DFT results

Task: estimate the r2SCAN+rVV10 result for calcioaravaipaite (Ca2PbAlF9) (at a temperature of 300 K).
Answer: phonon thermal conductivity 1.4 W/(m·K), monoisotopic lattice thermal conductivity 1.4 W/(m·K), lattice thermal conductivity at a grain size of 100 nm 1.3 W/(m·K), lattice thermal diffusivity αL 0.54 mm²/s, volumetric specific heat at constant volume 2.68 MJ/(m³ K) and heat-capacity-weighted anharmonic phonon linewidth as a percentage of frequency 4.3

Task: estimate the r2SCAN+U result for hexagonal Mn3CrO8 (space group P63mc) (at a temperature of 300 K).
Answer: lattice thermal conductivity along the a axis 22 W/(m·K), lattice thermal conductivity along the b axis 22 W/(m·K) and lattice thermal conductivity along [001] 20 W/(m·K)

Q: What does r2SCAN+rVV10 give for tetragonal ZrOTe (space group P4/nmm) (at a temperature of 600 K)?
A: The lattice thermal conductivity along the a axis is 6.8 W/(m·K), the lattice thermal conductivity along the b axis is 6.8 W/(m·K) and the lattice thermal conductivity along [001] is 1.0 W/(m·K).

Q: What does DFT (r2SCAN) give for double perovskite La2MgHfO6 (at a temperature of 600 K)?
A: The lattice thermal conductivity along the a axis is 2.3 W/(m·K), the lattice thermal conductivity along the b axis is 2.0 W/(m·K) and the lattice thermal conductivity along [001] is 2.3 W/(m·K).

Q: What does r2SCAN+U give for triclinic Zn2MnSbO6 (space group P1) (at a temperature of 300 K)?
A: The phonon thermal conductivity is 5.7 W/(m·K), the monoisotopic lattice thermal conductivity is 5.8 W/(m·K), the lattice thermal conductivity at a grain size of 100 nm is 3.7 W/(m·K), the lattice thermal diffusivity αL is 1.9 mm²/s, the volumetric specific heat at constant volume is 2.98 MJ/(m³ K) and the heat-capacity-weighted anharmonic phonon linewidth as a percentage of frequency is 2.5.

Q: What does DFT (r2SCAN) give for trigonal SrMgZnF6 (space group P-31c) (at a temperature of 300 K)?
A: The phonon thermal conductivity is 3.6 W/(m·K), the monoisotopic lattice thermal conductivity is 3.6 W/(m·K), the lattice thermal conductivity at a grain size of 100 nm is 2.8 W/(m·K), the lattice thermal diffusivity αL is 1.4 mm²/s, the volumetric specific heat at constant volume is 2.56 MJ/(m³ K) and the heat-capacity-weighted anharmonic phonon linewidth as a percentage of frequency is 3.2.

Task: estimate the r2SCAN+rVV10 result for orthorhombic SrCaMgSbAs (space group Cmc21) (at a temperature of 600 K).
Answer: phonon thermal conductivity 1.4 W/(m·K), monoisotopic lattice thermal conductivity 1.4 W/(m·K), lattice thermal conductivity at a grain size of 100 nm 1.1 W/(m·K), lattice thermal diffusivity αL 1.0 mm²/s, volumetric specific heat at constant volume 1.40 MJ/(m³ K) and heat-capacity-weighted anharmonic phonon linewidth as a percentage of frequency 2.9

Q: What does DFT (r2SCAN) give for cubic AgZnMn4Se8 (space group F-43m) (at a temperature of 300 K) (remark: metallic, and in good metals electrons carry most of the heat; the lattice part leaves out scattering by electrons, so may be too high)?
A: The phonon thermal conductivity is 2.3 W/(m·K), the monoisotopic lattice thermal conductivity is 2.3 W/(m·K), the lattice thermal conductivity at a grain size of 100 nm is 1.5 W/(m·K), the lattice thermal diffusivity αL is 1.3 mm²/s, the volumetric specific heat at constant volume is 1.81 MJ/(m³ K) and the heat-capacity-weighted anharmonic phonon linewidth as a percentage of frequency is 2.2.

Q: What does r2SCAN+U give for ordered inverse spinel Mg2MnO4 (at a temperature of 600 K)?
A: The phonon thermal conductivity is 11 W/(m·K), the monoisotopic lattice thermal conductivity is 11 W/(m·K), the lattice thermal conductivity at a grain size of 100 nm is 7.3 W/(m·K), the lattice thermal diffusivity αL is 3.1 mm²/s, the volumetric specific heat at constant volume is 3.68 MJ/(m³ K) and the heat-capacity-weighted anharmonic phonon linewidth as a percentage of frequency is 1.6.

Task: estimate the r2SCAN+rVV10 result for orthorhombic RbDy2Cl7 (space group Pnma) (at a temperature of 300 K).
Answer: phonon thermal conductivity 0.68 W/(m·K), monoisotopic lattice thermal conductivity 0.69 W/(m·K), lattice thermal conductivity at a grain size of 100 nm 0.61 W/(m·K), lattice thermal diffusivity αL 0.47 mm²/s, volumetric specific heat at constant volume 1.44 MJ/(m³ K) and heat-capacity-weighted anharmonic phonon linewidth as a percentage of frequency 6.3

Task: estimate the r2SCAN+U result for Fe2TiO5 (space group Cmcm) (at 300 K).
Answer: phonon thermal conductivity 9.4 W/(m·K), monoisotopic lattice thermal conductivity 9.5 W/(m·K), lattice thermal conductivity at a grain size of 100 nm 5.4 W/(m·K), lattice thermal diffusivity αL 3.4 mm²/s, volumetric specific heat at constant volume 2.74 MJ/(m³ K) and heat-capacity-weighted anharmonic phonon linewidth as a percentage of frequency 3.1

Task: estimate the DFT (r2SCAN) result for Sr3Sc(BO3)3 (space group R-3) (at 600 K).
Answer: phonon thermal conductivity 1.3 W/(m·K), monoisotopic lattice thermal conductivity 1.3 W/(m·K), lattice thermal conductivity at a grain size of 100 nm 1.2 W/(m·K), lattice thermal diffusivity αL 0.43 mm²/s, volumetric specific heat at constant volume 2.94 MJ/(m³ K) and heat-capacity-weighted anharmonic phonon linewidth as a percentage of frequency 5.8

Task: estimate the DFT (r2SCAN) result for KSbO3 (space group Fd-3m) (at 600 K).
Answer: phonon thermal conductivity 2.0 W/(m·K), monoisotopic lattice thermal conductivity 2.0 W/(m·K), lattice thermal conductivity at a grain size of 100 nm 1.9 W/(m·K), lattice thermal diffusivity αL 0.74 mm²/s, volumetric specific heat at constant volume 2.67 MJ/(m³ K) and heat-capacity-weighted anharmonic phonon linewidth as a percentage of frequency 5.9

Task: estimate the r2SCAN+rVV10 result for orthorhombic HgCd2Te2Se (space group Cmc21) (at a temperature of 300 K).
Answer: phonon thermal conductivity 0.77 W/(m·K), monoisotopic lattice thermal conductivity 0.77 W/(m·K), lattice thermal conductivity at a grain size of 100 nm 0.56 W/(m·K), lattice thermal diffusivity αL 0.62 mm²/s, volumetric specific heat at constant volume 1.24 MJ/(m³ K) and heat-capacity-weighted anharmonic phonon linewidth as a percentage of frequency 6.2

Task: estimate the DFT (r2SCAN) result for orthorhombic molybdenum digermanide (at a temperature of 300 K) (remark: metallic, and in good metals electrons carry most of the heat; the lattice part leaves out scattering by electrons, so may be too high).
Answer: phonon thermal conductivity 16 W/(m·K), monoisotopic lattice thermal conductivity 19 W/(m·K), lattice thermal conductivity at a grain size of 100 nm 9.9 W/(m·K), lattice thermal diffusivity αL 6.6 mm²/s, volumetric specific heat at constant volume 2.43 MJ/(m³ K) and heat-capacity-weighted anharmonic phonon linewidth as a percentage of frequency 0.36

Q: What does r2SCAN+rVV10 give for trigonal BiGeTe3 (space group P-31m) (at a temperature of 300 K)?
A: The phonon thermal conductivity is 2.0 W/(m·K), the monoisotopic lattice thermal conductivity is 2.0 W/(m·K), the lattice thermal conductivity at a grain size of 100 nm is 1.3 W/(m·K), the lattice thermal diffusivity αL is 1.7 mm²/s, the volumetric specific heat at constant volume is 1.18 MJ/(m³ K) and the heat-capacity-weighted anharmonic phonon linewidth as a percentage of frequency is 1.7.

Q: What does r2SCAN+rVV10 give for rhombohedral BiSbTe3 (space group R3m) (at a temperature of 300 K)?
A: The lattice thermal conductivity along the a axis is 1.9 W/(m·K), the lattice thermal conductivity along the b axis is 1.9 W/(m·K) and the lattice thermal conductivity along [001] is 0.62 W/(m·K).
When BiSbTe3 (R-3m) is measured, the thermal conductivity is 0.6 W/(m K) (single crystal, in the basal plane, 298 K, lattice part, p-type) and the thermal conductivity is 1 W/(m K) (lattice part, p-type).

Task: estimate the DFT (r2SCAN) result for orthorhombic distrontium silicide (at a temperature of 600 K).
Answer: lattice thermal conductivity along the a axis 0.75 W/(m·K), lattice thermal conductivity along the b axis 0.87 W/(m·K) and lattice thermal conductivity along [001] 0.82 W/(m·K)

Task: estimate the DFT (r2SCAN) result for monoclinic Ca2SnO2S2 (space group C2/m) (at a temperature of 600 K).
Answer: lattice thermal conductivity along the a axis 1.8 W/(m·K), lattice thermal conductivity along the b axis 2.4 W/(m·K) and lattice thermal conductivity along [001] 1.7 W/(m·K)

Q: What does r2SCAN+U give for Fe(TeO3)F (space group P21/c) (at 600 K)?
A: The lattice thermal conductivity along the a axis is 2.7 W/(m·K), the lattice thermal conductivity along the b axis is 2.2 W/(m·K) and the lattice thermal conductivity along [001] is 2.8 W/(m·K).

Task: estimate the r2SCAN+U result for MgMo2O2(PO4)2 (space group P-1) (at 600 K).
Answer: lattice thermal conductivity along the a axis 2.6 W/(m·K), lattice thermal conductivity along the b axis 4.1 W/(m·K) and lattice thermal conductivity along [001] 2.7 W/(m·K)

Q: What does DFT (r2SCAN) give for Yb2Si2O7 (space group C2/m) (at 300 K)?
A: The phonon thermal conductivity is 7.8 W/(m·K), the monoisotopic lattice thermal conductivity is 7.9 W/(m·K), the lattice thermal conductivity at a grain size of 100 nm is 4.7 W/(m·K), the lattice thermal diffusivity αL is 3.5 mm²/s, the volumetric specific heat at constant volume is 2.26 MJ/(m³ K) and the heat-capacity-weighted anharmonic phonon linewidth as a percentage of frequency is 1.9.
In the lab, it shows a thermal conductivity of 5.5 W/(m K) (polycrystal, 295 K, steady-state thermoreflectance).

Task: estimate the r2SCAN+U result for tetragonal NiMnTeO6 (space group P42nm) (at a temperature of 600 K).
Answer: lattice thermal conductivity along the a axis 11 W/(m·K), lattice thermal conductivity along the b axis 11 W/(m·K) and lattice thermal conductivity along [001] 13 W/(m·K)

Task: estimate the r2SCAN+rVV10 result for monoclinic Ba2SrCaTe4 (space group P2/m) (at a temperature of 300 K).
Answer: lattice thermal conductivity along the a axis 4.3 W/(m·K), lattice thermal conductivity along the b axis 4.6 W/(m·K) and lattice thermal conductivity along [001] 4.6 W/(m·K)

Q: What does DFT (r2SCAN) give for tetragonal Ca2MgBiN (space group P4/mmm) (at a temperature of 600 K) (remark: metallic, and in good metals electrons carry most of the heat; the lattice part leaves out scattering by electrons, so may be too high)?
A: The lattice thermal conductivity along the a axis is 2.3 W/(m·K), the lattice thermal conductivity along the b axis is 2.3 W/(m·K) and the lattice thermal conductivity along [001] is 2.7 W/(m·K).

Q: What does r2SCAN+U give for monoclinic Fe3OF5 (space group C2/m) (at a temperature of 300 K)?
A: The lattice thermal conductivity along the a axis is 6.8 W/(m·K), the lattice thermal conductivity along the b axis is 6.0 W/(m·K) and the lattice thermal conductivity along [001] is 6.4 W/(m·K).

Task: estimate the r2SCAN+rVV10 result for defect chalcopyrite CdAl2Te4 (at a temperature of 600 K).
Answer: lattice thermal conductivity along the a axis 1.7 W/(m·K), lattice thermal conductivity along the b axis 1.7 W/(m·K) and lattice thermal conductivity along [001] 1.8 W/(m·K)

Q: What does DFT (r2SCAN) give for tetragonal MgP (space group P42/mnm) (at a temperature of 300 K)?
A: The phonon thermal conductivity is 13 W/(m·K), the monoisotopic lattice thermal conductivity is 13 W/(m·K), the lattice thermal conductivity at a grain size of 100 nm is 7.2 W/(m·K), the lattice thermal diffusivity αL is 8.2 mm²/s, the volumetric specific heat at constant volume is 1.60 MJ/(m³ K) and the heat-capacity-weighted anharmonic phonon linewidth as a percentage of frequency is 0.88.

Q: What does r2SCAN+rVV10 give for rhombohedral Na4HgP2 (space group R-3m) (at a temperature of 300 K)?
A: The phonon thermal conductivity is 2.4 W/(m·K), the monoisotopic lattice thermal conductivity is 2.4 W/(m·K), the lattice thermal conductivity at a grain size of 100 nm is 1.8 W/(m·K), the lattice thermal diffusivity αL is 1.6 mm²/s, the volumetric specific heat at constant volume is 1.52 MJ/(m³ K) and the heat-capacity-weighted anharmonic phonon linewidth as a percentage of frequency is 3.7.

Task: estimate the r2SCAN+U+rVV10 result for Cs3W2Cl9 (space group P63/mmc) (at 300 K).
Answer: phonon thermal conductivity 0.58 W/(m·K), monoisotopic lattice thermal conductivity 0.59 W/(m·K), lattice thermal conductivity at a grain size of 100 nm 0.49 W/(m·K), lattice thermal diffusivity αL 0.43 mm²/s, volumetric specific heat at constant volume 1.35 MJ/(m³ K) and heat-capacity-weighted anharmonic phonon linewidth as a percentage of frequency 4.7

Q: What does DFT (r2SCAN) give for Y3MnAlS7 (space group P63) (at 300 K)?
A: The phonon thermal conductivity is 1.9 W/(m·K), the monoisotopic lattice thermal conductivity is 1.9 W/(m·K), the lattice thermal conductivity at a grain size of 100 nm is 1.4 W/(m·K), the lattice thermal diffusivity αL is 1.0 mm²/s, the volumetric specific heat at constant volume is 1.80 MJ/(m³ K) and the heat-capacity-weighted anharmonic phonon linewidth as a percentage of frequency is 2.4.

Task: estimate the r2SCAN+rVV10 result for orthorhombic SrCaMgAsP (space group Cmc21) (at a temperature of 600 K).
Answer: lattice thermal conductivity along the a axis 2.3 W/(m·K), lattice thermal conductivity along the b axis 1.4 W/(m·K) and lattice thermal conductivity along [001] 1.5 W/(m·K)